| Formula | Symmetry | Theory | Remark | Result | observed |
|---|---|---|---|---|---|
| monoclinic CuHgMn₂O₆ | C2/m, no. 12 | r2SCAN+U | - | maximum local moment m_max 2.60 Bohr magnetons; volume magnetization μ0M 0.00 T; ferromagnetic stabilization energy relative to the lowest competing magnetic order -47 meV per magnetic atom | - |
| triclinic Fe₂GaO₁₂V₃ | P1̄, no. 2 | r2SCAN+U | - | maximum local moment m_max 3.99 Bohr magnetons; volume magnetization μ0M 0.00 T; ferromagnetic stabilization energy relative to the lowest competing magnetic order -8 meV per magnetic atom | - |
| trigonal OSc₈ | P3̄m1, no. 164 | r²SCAN | the magnetic order is undecided | maximum local moment m_max 0.48 Bohr magnetons; volume magnetization μ0M 0.33 T; abs(P(EF)) 25 %; ferromagnetic stabilization energy relative to the lowest competing magnetic order 3 meV per magnetic atom | - |
| hexagonal GeMnNi₂O₆ | P6₃/mcm, no. 193 | r2SCAN+U | - | maximum local moment m_max 2.56 Bohr magnetons; volume magnetization μ0M 0.00 T; ferromagnetic stabilization energy relative to the lowest competing magnetic order -22 meV per magnetic atom | - |
| TiNbN2 | P63/mmc | r²SCAN | the magnetic order is undecided | maximum local moment m_max 0.11 Bohr magnetons; volume magnetization μ0M 0.05 T; abs(P(EF)) 2 %; ferromagnetic stabilization energy relative to the lowest competing magnetic order 1 meV per magnetic atom | - |
| monoclinic BaCoH₆Ru | Cc, no. 9 | r2SCANh | - | maximum local moment m_max 2.27 Bohr magnetons; volume magnetization μ0M 0.00 T; ferromagnetic stabilization energy relative to the lowest competing magnetic order -14 meV per magnetic atom | - |
| OsSb2O7 | P21/c | r2SCAN+rVV10 | - | maximum local moment m_max 0.82 Bohr magnetons; volume magnetization μ0M 0.00 T; abs(P(EF)) 0.00 %; ferromagnetic stabilization energy relative to the lowest competing magnetic order -190 meV per magnetic atom | - |
| trigonal Gd₆O(CO₃)₆(OH)₄ | P3, no. 143 | r²SCAN | the magnetic order is undecided | maximum local moment m_max 6.90 Bohr magnetons; volume magnetization μ0M 0.00 T; ferromagnetic stabilization energy relative to the lowest competing magnetic order 0.0 meV per magnetic atom | - |
| triclinic F₄₈Pb₇Rb₂₄Ru | P1̄, no. 2 | r²SCAN | the magnetic order is undecided | maximum local moment m_max 1.16 Bohr magnetons; volume magnetization μ0M 0.00 T | - |
| tetragonal Co₄Mn₄N₁₆PSi₇ | P4̄, no. 81 | r²SCAN | - | maximum local moment m_max 3.80 Bohr magnetons; volume magnetization μ0M 0.32 T; abs(P(EF)) 100 %; ferromagnetic stabilization energy relative to the lowest competing magnetic order -216 meV per magnetic atom | - |
| triclinic CaGe₃₈Se₃₂TcTe₈ | P1, no. 1 | r²SCAN | - | maximum local moment m_max 3.47 Bohr magnetons; volume magnetization μ0M 0.00 T; ferromagnetic stabilization energy relative to the lowest competing magnetic order -3 meV per magnetic atom | - |
| hexagonal AsMn₃Po₂ | P6₃/mmc, no. 194 | r²SCAN | the magnetic order is undecided | maximum local moment m_max 4.30 Bohr magnetons; volume magnetization μ0M 0.34 T; abs(P(EF)) 59 %; ferromagnetic stabilization energy relative to the lowest competing magnetic order -46.1 meV per magnetic atom | - |
| rhombohedral Nb₃S₆Sb | R3m, no. 160 | r2SCAN+rVV10 | the magnetic order is undecided | maximum local moment m_max 0.10 Bohr magnetons; abs(P(EF)) 5 %; ferromagnetic stabilization energy relative to the lowest competing magnetic order 4 meV per magnetic atom | - |
| rhombohedral B₂CCe | R3̄m, no. 166 | r²SCAN | - | maximum local moment m_max 0.61 Bohr magnetons; volume magnetization μ0M 0.00 T; abs(P(EF)) 0.00 %; ferromagnetic stabilization energy relative to the lowest competing magnetic order -10 meV per magnetic atom | - |
| ThCo3 | P63/mmc | r²SCAN | - | maximum local moment m_max 1.18 Bohr magnetons; volume magnetization μ0M 0.51 T; abs(P(EF)) 82 %; ferromagnetic stabilization energy relative to the lowest competing magnetic order 14 meV per magnetic atom | - |
| monoclinic Al₁₆Cu₁₆O₄₁Si₄ | Cm, no. 8 | r2SCAN+U+rVV10 | the magnetic order is undecided | maximum local moment m_max 0.74 Bohr magnetons; volume magnetization μ0M 0.03 T; abs(P(EF)) 100 %; ferromagnetic stabilization energy relative to the lowest competing magnetic order -1 meV per magnetic atom | - |
| ZnMnO3 | R-3 | r2SCAN+U+rVV10 | - | maximum local moment m_max 2.64 Bohr magnetons; volume magnetization μ0M 0.72 T; ferromagnetic stabilization energy relative to the lowest competing magnetic order 5 meV per magnetic atom | - |
| perovskite CrMn₂O₆Sb | - | r²SCAN | - | maximum local moment m_max 4.15 Bohr magnetons; volume magnetization μ0M 0.00 T; ferromagnetic stabilization energy relative to the lowest competing magnetic order -33 meV per magnetic atom | ordered moment 4.8 μB (for Mn, 2 K, neutron powder diffraction) |
| cubic Cr₂GeZn | F4̄3m, no. 216 | r²SCAN | - | maximum local moment m_max 3.31 Bohr magnetons; volume magnetization μ0M 0.04 T; abs(P(EF)) 29 %; ferromagnetic stabilization energy relative to the lowest competing magnetic order -576 meV per magnetic atom | - |
| tetragonal HfLi₂MnO₄ | P4₁22, no. 91 | r2SCAN+U | - | maximum local moment m_max 4.20 Bohr magnetons; volume magnetization μ0M 0.00 T; ferromagnetic stabilization energy relative to the lowest competing magnetic order -21 meV per magnetic atom | - |
| orthorhombic FeGaMn₂ | Imm2, no. 44 | r²SCAN | - | maximum local moment m_max 3.33 Bohr magnetons; volume magnetization μ0M 0.00 T; abs(P(EF)) 0.00 % | FeGaMn2 (tetragonal Heusler (D0_22-type), I4/mmm): saturation moment per atom 0.1775 μB (5 K, magnetometry) |
| monoclinic CoF₃ | C2/m, no. 12 | r2SCAN+U | - | maximum local moment m_max 3.10 Bohr magnetons; volume magnetization μ0M 0.00 T; ferromagnetic stabilization energy relative to the lowest competing magnetic order -158 meV per magnetic atom | CoF3 (R-3c): ordered moment 4.4 μB (for Co, 4.2 K) |
| tetragonal Al₄Ni₁₃Pd₂Ta | P4/mmm, no. 123 | r²SCAN | the magnetic order is undecided | maximum local moment m_max 0.47 Bohr magnetons; volume magnetization μ0M 0.13 T; abs(P(EF)) 71 %; ferromagnetic stabilization energy relative to the lowest competing magnetic order 0.0 meV per magnetic atom | - |
| tetragonal BiMn₂Pd₉ | P4/mmm, no. 123 | r²SCAN | the magnetic order is undecided | maximum local moment m_max 4.19 Bohr magnetons; volume magnetization μ0M 0.61 T; abs(P(EF)) 20 %; ferromagnetic stabilization energy relative to the lowest competing magnetic order 2 meV per magnetic atom | - |
| Ti2Co | Fd-3m | r²SCAN | - | maximum local moment m_max 0.83 Bohr magnetons; volume magnetization μ0M 0.00 T; abs(P(EF)) 0.00 %; ferromagnetic stabilization energy relative to the lowest competing magnetic order -14 meV per magnetic atom | - |
| hexagonal CsF₃Mn | - | r2SCAN+U | - | maximum local moment m_max 4.29 Bohr magnetons; volume magnetization μ0M 0.00 T; ferromagnetic stabilization energy relative to the lowest competing magnetic order -18 meV per magnetic atom | CsF3Mn (Pm-3m): ordered moment 4.77 μB (for Mn, 10 K, neutron powder diffraction) |
| L21 MnPd₂Sb | - | r²SCAN | - | maximum local moment m_max 4.27 Bohr magnetons; volume magnetization μ0M 0.78 T; abs(P(EF)) 9 %; ferromagnetic stabilization energy relative to the lowest competing magnetic order 24 meV per magnetic atom | ordered moment 4.4 μB (for Mn, magnetic and neutron diffraction study), saturation moment per atom 1.1 μB (powder) |
| U5Ge4 | P63/mcm | r²SCAN | - | maximum local moment m_max 2.69 Bohr magnetons; volume magnetization μ0M 0.83 T; abs(P(EF)) 76 %; ferromagnetic stabilization energy relative to the lowest competing magnetic order 19 meV per magnetic atom | - |
| tetragonal CoS₂Zn | I4̄2d, no. 122 | r2SCAN+rVV10 | - | maximum local moment m_max 2.24 Bohr magnetons; volume magnetization μ0M 0.00 T; ferromagnetic stabilization energy relative to the lowest competing magnetic order -120.3 meV per magnetic atom | - |
| triclinic Cu₃O₅Sn | P1, no. 1 | r2SCAN+rVV10 | - | maximum local moment m_max 0.60 Bohr magnetons; volume magnetization μ0M 0.00 T; ferromagnetic stabilization energy relative to the lowest competing magnetic order -61 meV per magnetic atom | - |
| AlCrCl6 | C2 | r2SCAN+U+rVV10 | the magnetic order is undecided | maximum local moment m_max 2.73 Bohr magnetons; volume magnetization μ0M 0.20 T; ferromagnetic stabilization energy relative to the lowest competing magnetic order 0.0 meV per magnetic atom | - |
| Ruddlesden-Popper Fe₂O₆Sr₃ | - | r2SCAN+U | - | maximum local moment m_max 3.73 Bohr magnetons; volume magnetization μ0M 0.00 T; ferromagnetic stabilization energy relative to the lowest competing magnetic order -202.5 meV per magnetic atom | - |